When electron transport in triclinic AlGaZnTe₂Se₂ [P1, no. 1] is calculated with r2SCAN + spin-orbit coupling, the (PF/τ)_max (300 K, abs(S) ≥ 100 μV/K) is 3.3 ×10¹⁰ W/(m K² s) and the (PF/τ)_max (600 K, abs(S) ≥ 100 μV/K) is 21 ×10¹⁰ W/(m K² s). We ran DFT (r2SCAN) on monoclinic InPdLa₄ [C2/c, no. 15] and found that its volume-normalized absorption cross section of a small nanosphere in water (400–700 nm) is 21 μm²/μm³ and its volume-normalized absorption cross section of a small nanosphere in water (700–1350 nm) is 4.4 μm²/μm³. We ran r2SCAN with HSE06 band edges on Mn on Sn's site in Sn2O(CN2) [Pccn] and found that its no-phonon line energy for hole trapping by the defect in charge state -1 is 1.72 eV, its relaxation energy for hole capture in charge state -1 is 0.97 eV, its avg. phonon energy (h⁺ capture at q = -1) is 39 meV, its classical barrier height E_b for nonradiative h⁺ capture at q = -1 is 0.15 eV, its free-to-bound emission peak (radiative hole capture, initial q = -1) is 0.75 eV and its PL band width W(300 K) for hole capture by the -1 state is 0.57 eV. We ran DFT (r2SCAN) on HfPd7As2 [I4/mmm] and found that its Fermi-level DOS projected onto Hf 5d orbitals (per eV per Hf atom) is 0.27, its Fermi-level DOS projected onto Pd 4d orbitals (per eV per Pd atom) is 0.32, its Fermi-level DOS projected onto As 4s orbitals (per eV per As atom) is 0.056 and its Fermi-level DOS projected onto As 4p orbitals (per eV per As atom) is 0.67. We ran r2SCAN+U on trigonal CrNa₃Cl₆ [P-31c, no. 163] (temperature: 300 K) and found that its lattice contribution to the thermal conductivity parallel to a is 0.88 W/(m K), its κ_L along b is 0.88 W/(m K) and its c-axis phonon thermal conductivity k_ph is 1.0 W/(m K). When the SrBi₂O₄ (100) [C2/m]/Y₃GaO₆ (110) [Cmc2₁] heterojunction is calculated with r2SCAN+rVV10 with HSE06 band edges, the E_v(film) - E_v(substrate) is 0.53 eV and the E_c(film) - E_c(substrate) is -1.37 eV. When orthorhombic Mo₂WB₃ [Cmcm, no. 63] is calculated with r2SCAN+D4, the net magnetization is 0.00 μB/atom. We ran r2SCAN with HSE06 band edges on a N substitutional on O (NO) in monoclinic Sc₃YO₆ [P2₁/m, no. 11] (Wyckoff position 2e at (0.92, 0.25, 0.59)) and found that its ZPL position for electron capture by a center of charge 0 is 2.40 eV. We ran r2SCAN+D3(BJ) on 2H-TaSe₂ (ε_[11-20] = -3%, uniaxial) and found that its volume is 21.9 Å3/atom. In experiments on unstrained TaSe2 (P63/mmc), the volume is 21.58 Å³/atom (diffraction). When hexagonal MnTi₆As₂ [P-62m, no. 189] is calculated with DFT (r2SCAN), the unscreened Drude plasma frequency ħω_p is 2.49 eV, the minimum unscreened plasma energy over polarizations is 1.69 eV, the lowest-energy plasmon is 18.43 eV, the −ε′/ε″ (633 nm) is 0.11, the solar absorptivity of the opaque material is 42 % and the T_vis of a 10 nm film is 24 %. We ran r2SCAN+U on trigonal CoTlSbF₆ [P3, no. 143] and found that its energy above the hull (EAH) is 82 meV per atom, its density is 5.36 g/cm^3 and its formation energy E_f calculated with spin–orbit coupling (SOC) is -2.245 eV per atom. We ran DFT (r2SCAN) on orthorhombic Cu₃Er₂RbS₅ [Cmcm, no. 63] and found that its square root of the per-axis mean-square displacement (MSD) of Rb at 298 K is 0.120 angstrom, its square root of the per-axis mean-square displacement (MSD) of Er at 298 K is 0.083 angstrom, its square root of the per-axis mean-square displacement (MSD) of Cu at 298 K is 0.139 angstrom and its square root of the per-axis mean-square displacement (MSD) of S at 298 K is 0.087 angstrom. We ran MS-PBEl on the (110) surface of HfPdZn2 [F-43m] (6.7 Å film) and found that its work function φ is 4.00 eV. When LaZn3As3 [Pnma] is calculated with hybrid DFT (HSE06), the calculated bandgap is 0.44 eV. When Ca3GaN3 [P63/m] is calculated with DFT (r2SCAN), the volume is 16.0 Å3/atom. We ran DFT (r2SCAN) on monoclinic PaPdS₃ [P2₁/c, no. 14] and found that its abs(m_spin) on Pd (SOC) is 0.26 μB. We ran PBEsol+D3 on monoclinic Bi₂NaS₃F [P2₁/m, no. 11] and found that its formation energy from the elements is -1.15 eV per atom. We ran DFT (r2SCAN) on rhombohedral ordered Ba₁.₅Sr₀.₅ZnWO₆ [R3m, no. 160] and found that its net magnetization is 0.00 μB/atom. When the TaB/4H-SiC (0001) interface is calculated with r2SCAN with HSE06 band edges (remark: this method failed its lab check), the n-type SBH is 1.40 eV and the p-type SBH is 1.74 eV. When the (011) surface plane of orthorhombic AgYBaSe₂S [Cmcm, no. 63] (outermost layer Ag, subsurface Se, from the bulk band edges) is calculated with hybrid DFT (HSE06), the E_vac − E_CBM is 3.54 eV. We ran DFT (r2SCAN) on orthorhombic Ga₄Ag₄Ca₃ [Immm, no. 71] and found that its C44 is 21.9 GPa, its C55 is 33.1 GPa and its C66 is 30.9 GPa. When the (100) surface plane of orthorhombic ZnHg₂S₃ [Cmc2₁, no. 36] (film thickness 6.0 Å) is calculated with PBEsol+SOC (remark: doubtful: it includes the strain energy of another functional's geometry), the surface formation energy is 0.27 J/m^2. We ran r2SCAN+rVV10 on amorphous Hf-Si-Y-O (cation ratio Hf:Si:Y = 82:13:5) (remark: a learned potential made the glass) and found that its phonon heat capacity C_v(100 K) in the harmonic approximation is 0.124 J/g·K, its phonon heat capacity C_v(150 K) in the harmonic approximation is 0.183 J/g·K, its phonon heat capacity C_v(200 K) in the harmonic approximation is 0.231 J/g·K, its phonon heat capacity C_v(250 K) in the harmonic approximation is 0.267 J/g·K, its phonon heat capacity C_v(300 K) in the harmonic approximation is 0.294 J/g·K and its phonon heat capacity C_v(400 K) in the harmonic approximation is 0.330 J/g·K. When cubic AuMn₄S₈ [F-43m, no. 216] is calculated with DFT (r2SCAN), the mean Bader effective charge Q_B of Mn is 1.34 e, the mean Bader effective charge Q_B of Au is 0.28 e and the mean Bader effective charge Q_B of S is -0.71 e. When orthorhombic BiAg₂Rb₄Sb [Amm2, no. 38] is calculated with r2SCAN+rVV10, the mean Bader effective charge Q_B of Rb is 0.72 e, the mean Bader effective charge Q_B of Ag is -0.35 e, the mean Bader effective charge Q_B of Bi is -1.08 e and the mean Bader effective charge Q_B of Sb is -1.10 e. We ran DFT (r2SCAN) on rhombohedral Ga₇S₁₀ [R32, no. 155] (remark: signs depend on the cell's orientation) and found that its SHG coefficient d11 is -3.39 pm/V. When monoclinic Ti₄Na₂O₉ [C2/m, no. 12] is calculated with DFT (r2SCAN), the position of the strongest infrared absorption band is 477 1/cm, the I_IR of the strongest band is 5622 km/mol, the total IR intensity is 18695 km/mol and the highest LO frequency of the IR-active modes is 976 1/cm. When rhombohedral TcCoF₆ [R-3, no. 148] is calculated with r2SCAN+U, the energy above the hull (EAH) is 0.0 meV per atom and the density is 4.29 g/cm^3. We ran DD-RSH-CAM on a S-on-Mo antisite defect (SMo) in 2H-MoS₂ [P6₃/mmc, no. 194] (remark: The perfect crystal gains by a distortion that a defect or a carrier set off in another calculation, so it is probably unstable at 0 K, and these numbers are for the undistorted form) and found that its ε(0/−1) − E_v is 0.79 eV and its E_c − ε(0/−1) is 0.60 eV. When tetragonal Sn₂Pd₉Mg [P4/mmm, no. 123] is calculated with DFT (r2SCAN), the ε′(633 nm) is -7.8 and the imaginary part of the dielectric constant at a wavelength of 633 nm is 30. When orthorhombic CuSmBaS₃ [Cmcm, no. 63] is calculated with DFT (r2SCAN), the Pugh's ratio B/G is 2.21, the longitudinal sound velocity is 4.16 km/s, the transverse acoustic velocity is 2.21 km/s, the v_m is 2.47 km/s, the Debye temperature T_D is 256 K and the κ_ph,min is 0.58 W/(m K). We ran DFT (r2SCAN) on ZnSb2O4 [P42/mbc] and found that its Sb NQCC (absolute value) is 501 MHz and its position of the highest-frequency peak in the antimony NQR spectrum is 150 MHz.